DFT results

When hcp Ru (at a pressure of 9 GPa) is calculated with PET-OMAD-S (machine-learned potential), the lowest Γ-point phonon frequency excluding acoustic modes (imaginary reported as negative) is 215.5 cm^-1, the directionally averaged linear coefficient of thermal expansion (CTE) at 300 K is 5.227 ppm/°C, the CTE perpendicular to c at 300 K is 3.947 ppm/°C, the CTE ∥ c at 300 K is 7.786 ppm/°C, the Grüneisen parameter at 300 K is 1.948 and the constant-pressure heat capacity at 300 K is 22.95 J/(mol K). Experimentally, Ru (P63/mmc) at ambient pressure has a heat capacity of 24.2 J/(mol K) (298 K). Experimentally, Ru (hcp, P63/mmc) at ambient pressure has a linear thermal expansion coefficient of 6.4 10⁻⁶/K and a linear thermal expansion coefficient of 6.7 10⁻⁶/K (in the basal plane, 300 K). Experimentally, Ru (hexagonal, P63/mmc) at ambient pressure has a linear thermal expansion coefficient of 8.8 10⁻⁶/K (along c, 323 K). We ran DFT-PBEsol on hexagonal Br<sub>3</sub>La and found that its lowest Γ-point phonon frequency excluding acoustic modes (imaginary reported as negative) is 73.13 cm^-1, its directionally averaged linear coefficient of thermal expansion (CTE) at 300 K is 19.06 ppm/°C, its Grüneisen parameter at 300 K is 1.303, its constant-pressure heat capacity at 300 K is 99.56 J/(mol K) and its entropy at 298.15 K is 173.08 J/(mol K). Measurements on Br3La (P63/m) find a linear thermal expansion coefficient of 13.46 10⁻⁶/K (hexagonal, single crystal, along c), a heat capacity of 99.56 J/(mol K) (298 K) and a standard entropy of 182 J/(mol K) (hexagonal, 298 K). We ran PET-OMAD-S (machine-learned potential) on gamma-CMo and found that its lowest Γ-point phonon frequency excluding acoustic modes (imaginary reported as negative) is 579.9 cm^-1, its directionally averaged linear coefficient of thermal expansion (CTE) at 300 K is 4.550 ppm/°C, its CTE perpendicular to c at 300 K is 4.340 ppm/°C, its CTE ∥ c at 300 K is 4.970 ppm/°C, its Grüneisen parameter at 300 K is 1.508 and its constant-pressure heat capacity at 300 K is 35.70 J/(mol K). As measured, CMo (hexagonal) has a linear thermal expansion coefficient of 5.76 10⁻⁶/K. As measured, CMo (phase not stated) has a linear thermal expansion coefficient of 5.95 10⁻⁶/K (273 to 1073 K) and a heat capacity of 30.88 J/(mol K) (298.15 K). We ran DFT-PBEsol on γ-TiAl (space group P4/mmm) (at 4 GPa) and found that its lowest Γ-point phonon frequency excluding acoustic modes (imaginary reported as negative) is 283.5 cm^-1, its directionally averaged linear coefficient of thermal expansion (CTE) at 300 K is 8.006 ppm/°C, its Grüneisen parameter at 300 K is 1.330, its constant-pressure heat capacity at 300 K is 45.50 J/(mol K) and its entropy at 298.15 K is 46.34 J/(mol K). Experimentally, TiAl (δ) at ambient pressure has a standard entropy of 52.3 J/(mol K) (298 K). Experimentally, TiAl (L1_0, P4/mmm) at ambient pressure has a linear thermal expansion coefficient of 11 10⁻⁶/K. We ran DFT-PBEsol on fergusonite LaNbO<sub>4</sub> (space group C2/c) and found that its lowest Γ-point phonon frequency excluding acoustic modes (imaginary reported as negative) is 112.3 cm^-1, its directionally averaged linear coefficient of thermal expansion (CTE) at 300 K is 10.85 ppm/°C, its Grüneisen parameter at 300 K is 1.710, its constant-pressure heat capacity at 300 K is 119.04 J/(mol K) and its entropy at 298.15 K is 124.26 J/(mol K). Measurements on it find a linear thermal expansion coefficient of 17.3 10⁻⁶/K (monoclinic fergusonite-type, average below the monoclinic-tetragonal transition). We ran PET-OMAD-S (machine-learned potential) on L10 GaTi (space group P4/mmm) and found that its lowest Γ-point phonon frequency excluding acoustic modes (imaginary reported as negative) is 192.9 cm^-1, its directionally averaged linear coefficient of thermal expansion (CTE) at 300 K is 11.25 ppm/°C, its Grüneisen parameter at 300 K is 1.505, its constant-pressure heat capacity at 300 K is 47.14 J/(mol K) and its entropy at 298.15 K is 59.58 J/(mol K). When cubic KO<sub>3</sub>Ta (at a pressure of 2 GPa) is calculated with PET-OMAD-S (machine-learned potential), the lowest Γ-point phonon frequency excluding acoustic modes (imaginary reported as negative) is 121.3 cm^-1, the directionally averaged linear coefficient of thermal expansion (CTE) at 300 K is 5.521 ppm/°C, the Grüneisen parameter at 300 K is 1.247, the constant-pressure heat capacity at 300 K is 101.65 J/(mol K) and the entropy at 298.15 K is 110.50 J/(mol K). Experimentally, KO3Ta (Pm-3m) at ambient pressure has a heat capacity of 100 J/(mol K) (powder, 303.15 K, differential scanning calorimetry). Experimentally, KO3Ta (cubic perovskite, Pm-3m) at ambient pressure has a linear thermal expansion coefficient of 6.7 10⁻⁶/K (single crystal) and a Grüneisen parameter of 1.4 (298 K). When cadmoselite (CdSe) is calculated with PET-OMAD-S (machine-learned potential), the lowest Γ-point phonon frequency excluding acoustic modes (imaginary reported as negative) is 31.75 cm^-1, the directionally averaged linear coefficient of thermal expansion (CTE) at 300 K is 4.110 ppm/°C, the CTE perpendicular to c at 300 K is 3.196 ppm/°C, the CTE ∥ c at 300 K is 5.939 ppm/°C, the Grüneisen parameter at 300 K is 0.444 and the constant-pressure heat capacity at 300 K is 48.24 J/(mol K). Experimentally, it has a linear thermal expansion coefficient of 3.8 10⁻⁶/K (300 K), a linear thermal expansion coefficient of 4.4 10⁻⁶/K (wurtzite, in the basal plane, 300 K), a linear thermal expansion coefficient of 2.9 10⁻⁶/K (hexagonal, along c) and a heat capacity of 49.43 J/(mol K) (wurtzite (α), 298.15 K). We ran DFT-PBEsol on HfIr<sub>3</sub> (space group Pm-3m) and found that its lowest Γ-point phonon frequency excluding acoustic modes (imaginary reported as negative) is 135.0 cm^-1, its directionally averaged linear coefficient of thermal expansion (CTE) at 300 K is 6.454 ppm/°C, its Grüneisen parameter at 300 K is 2.214, its constant-pressure heat capacity at 300 K is 99.08 J/(mol K) and its entropy at 298.15 K is 144.24 J/(mol K). We ran PET-OMAD-S (machine-learned potential) on C15 LaNi<sub>2</sub> and found that its lowest Γ-point phonon frequency excluding acoustic modes (imaginary reported as negative) is 97.05 cm^-1, its directionally averaged linear coefficient of thermal expansion (CTE) at 300 K is 15.99 ppm/°C, its Grüneisen parameter at 300 K is 2.099, its constant-pressure heat capacity at 300 K is 74.25 J/(mol K) and its entropy at 298.15 K is 118.38 J/(mol K). Experimentally, LaNi2 (phase not stated) has a heat capacity of 77.06 J/(mol K) (298.15 K) and a standard entropy of 121.95 J/(mol K) (298.15 K, heat capacity integration). We ran PET-OMAD-S (machine-learned potential) on LiS<sub>2</sub>Y (space group R-3m) and found that its lowest Γ-point phonon frequency excluding acoustic modes (imaginary reported as negative) is 160.9 cm^-1, its directionally averaged linear coefficient of thermal expansion (CTE) at 300 K is 21.85 ppm/°C, its CTE perpendicular to c at 300 K is 16.49 ppm/°C, its CTE ∥ c at 300 K is 32.58 ppm/°C, its Grüneisen parameter at 300 K is 1.683 and its constant-pressure heat capacity at 300 K is 94.88 J/(mol K). We ran DFT-PBEsol on AlB<sub>2</sub>P<sub>2</sub>Sb (space group P3m1) and found that its lowest Γ-point phonon frequency excluding acoustic modes (imaginary reported as negative) is 91.45 cm^-1, its directionally averaged linear coefficient of thermal expansion (CTE) at 300 K is 3.805 ppm/°C, its CTE perpendicular to c at 300 K is 4.561 ppm/°C, its CTE ∥ c at 300 K is 2.294 ppm/°C, its Grüneisen parameter at 300 K is 0.652 and its constant-pressure heat capacity at 300 K is 112.56 J/(mol K). We ran DFT-PBEsol on chalcopyrite LiGaTe2 (space group I-42d) (at 1 GPa) and found that its lowest Γ-point phonon frequency excluding acoustic modes (imaginary reported as negative) is 38.63 cm^-1, its directionally averaged linear coefficient of thermal expansion (CTE) at 300 K is 7.336 ppm/°C, its Grüneisen parameter at 300 K is 0.554, its constant-pressure heat capacity at 300 K is 92.64 J/(mol K) and its entropy at 298.15 K is 152.28 J/(mol K). As measured, LiGaTe2 (chalcopyrite, I-42d) at ambient pressure has a linear thermal expansion coefficient of 9.8 10⁻⁶/K (303 to 563 K, variable-temperature powder XRD). We ran PET-OMAD-S (machine-learned potential) on defect chalcopyrite CdGa<sub>2</sub>S<sub>4</sub> (space group I-4) and found that its lowest Γ-point phonon frequency excluding acoustic modes (imaginary reported as negative) is 81.34 cm^-1, its directionally averaged linear coefficient of thermal expansion (CTE) at 300 K is 7.328 ppm/°C, its Grüneisen parameter at 300 K is 0.527, its constant-pressure heat capacity at 300 K is 158.06 J/(mol K) and its entropy at 298.15 K is 215.11 J/(mol K). In the lab, it shows a heat capacity of 162 J/(mol K) (300 K) and a standard entropy of 226.1 J/(mol K) (298 K, heat capacity integration). When anatase (O<sub>2</sub>Ti) is calculated with DFT-PBEsol, the lowest Γ-point phonon frequency excluding acoustic modes (imaginary reported as negative) is 139.7 cm^-1, the directionally averaged linear coefficient of thermal expansion (CTE) at 300 K is 5.069 ppm/°C, the Grüneisen parameter at 300 K is 1.001, the constant-pressure heat capacity at 300 K is 56.22 J/(mol K) and the entropy at 298.15 K is 51.90 J/(mol K). As measured, it has a linear thermal expansion coefficient of 10.2 10⁻⁶/K (anatase, polycrystal), a heat capacity of 56.7 J/(mol K) (anatase, 298 K) and a standard entropy of 49.8 J/(mol K) (anatase, 298 K, quoted experimental value). As measured, O2Ti (phase not stated) has a Grüneisen parameter of 1.28. We ran DFT-PBEsol on AsKZn (space group P6<sub>3</sub>/mmc) and found that its lowest Γ-point phonon frequency excluding acoustic modes (imaginary reported as negative) is 45.50 cm^-1, its directionally averaged linear coefficient of thermal expansion (CTE) at 300 K is 21.06 ppm/°C, its CTE perpendicular to c at 300 K is 8.688 ppm/°C, its CTE ∥ c at 300 K is 45.79 ppm/°C, its Grüneisen parameter at 300 K is 1.255 and its constant-pressure heat capacity at 300 K is 73.59 J/(mol K). We ran DFT (LDA) on AlB2-type B<sub>2</sub>Hf (space group P6/mmm) and found that its lowest Γ-point phonon frequency excluding acoustic modes (imaginary reported as negative) is 457.1 cm^-1, its directionally averaged linear coefficient of thermal expansion (CTE) at 300 K is 4.531 ppm/°C, its CTE perpendicular to c at 300 K is 3.785 ppm/°C, its CTE ∥ c at 300 K is 6.024 ppm/°C, its Grüneisen parameter at 300 K is 1.367 and its constant-pressure heat capacity at 300 K is 47.85 J/(mol K). Measurements on it find a linear thermal expansion coefficient of 5.73 10⁻⁶/K (hexagonal, ceramic), a linear thermal expansion coefficient of 6.39 10⁻⁶/K (polycrystal, in the basal plane, 298 to 1023 K, high-temperature X-ray diffraction), a linear thermal expansion coefficient of 6.81 10⁻⁶/K (polycrystal, along c, 298 to 1023 K, high-temperature X-ray diffraction) and a heat capacity of 11.89 cal/(mol K) (293 K). When Co<sub>2</sub>HfSi<sub>2</sub> (space group I4/mmm) is calculated with DFT-PBEsol, the lowest Γ-point phonon frequency excluding acoustic modes (imaginary reported as negative) is 142.8 cm^-1, the directionally averaged linear coefficient of thermal expansion (CTE) at 300 K is 7.601 ppm/°C, the Grüneisen parameter at 300 K is 1.710, the constant-pressure heat capacity at 300 K is 108.85 J/(mol K) and the entropy at 298.15 K is 122.00 J/(mol K). We ran DFT-PBEsol on AsGa<sub>3</sub>P<sub>2</sub> (space group P3m1) and found that its lowest Γ-point phonon frequency excluding acoustic modes (imaginary reported as negative) is 60.90 cm^-1, its directionally averaged linear coefficient of thermal expansion (CTE) at 300 K is 5.162 ppm/°C, its CTE perpendicular to c at 300 K is 5.051 ppm/°C, its CTE ∥ c at 300 K is 5.382 ppm/°C, its Grüneisen parameter at 300 K is 0.694 and its constant-pressure heat capacity at 300 K is 134.40 J/(mol K). When matlockite-type BrFPb is calculated with PET-OMAD-S (machine-learned potential), the lowest Γ-point phonon frequency excluding acoustic modes (imaginary reported as negative) is 42.20 cm^-1, the directionally averaged linear coefficient of thermal expansion (CTE) at 300 K is 34.56 ppm/°C, the Grüneisen parameter at 300 K is 2.255, the constant-pressure heat capacity at 300 K is 77.43 J/(mol K) and the entropy at 298.15 K is 132.84 J/(mol K). When MoRuTi<sub>2</sub> (space group P4/mmm) is calculated with DFT-PBEsol, the lowest Γ-point phonon frequency excluding acoustic modes (imaginary reported as negative) is 146.7 cm^-1, the directionally averaged linear coefficient of thermal expansion (CTE) at 300 K is 6.961 ppm/°C, the Grüneisen parameter at 300 K is 1.648, the constant-pressure heat capacity at 300 K is 94.92 J/(mol K) and the entropy at 298.15 K is 112.76 J/(mol K). When AlAs<sub>3</sub>In<sub>2</sub> (space group I-4m2) is calculated with DFT-PBEsol, the lowest Γ-point phonon frequency excluding acoustic modes (imaginary reported as negative) is 50.26 cm^-1, the directionally averaged linear coefficient of thermal expansion (CTE) at 300 K is 4.769 ppm/°C, the Grüneisen parameter at 300 K is 0.591, the constant-pressure heat capacity at 300 K is 139.98 J/(mol K) and the entropy at 298.15 K is 211.98 J/(mol K). We ran DFT-PBEsol on CaGaHSn (space group P3m1) and found that its lowest Γ-point phonon frequency excluding acoustic modes (imaginary reported as negative) is 133.6 cm^-1, its directionally averaged linear coefficient of thermal expansion (CTE) at 300 K is 17.09 ppm/°C, its CTE perpendicular to c at 300 K is 14.84 ppm/°C, its CTE ∥ c at 300 K is 21.60 ppm/°C, its Grüneisen parameter at 300 K is 1.307 and its constant-pressure heat capacity at 300 K is 82.52 J/(mol K). When ordered Sn<sub>0.5</sub>Si<sub>0.5</sub>O<sub>2</sub> (space group I-4) is calculated with PET-OMAD-S (machine-learned potential), the lowest Γ-point phonon frequency excluding acoustic modes (imaginary reported as negative) is 131.8 cm^-1, the directionally averaged linear coefficient of thermal expansion (CTE) at 300 K is 6.465 ppm/°C, the Grüneisen parameter at 300 K is 0.237, the constant-pressure heat capacity at 300 K is 51.51 J/(mol K) and the entropy at 298.15 K is 59.55 J/(mol K).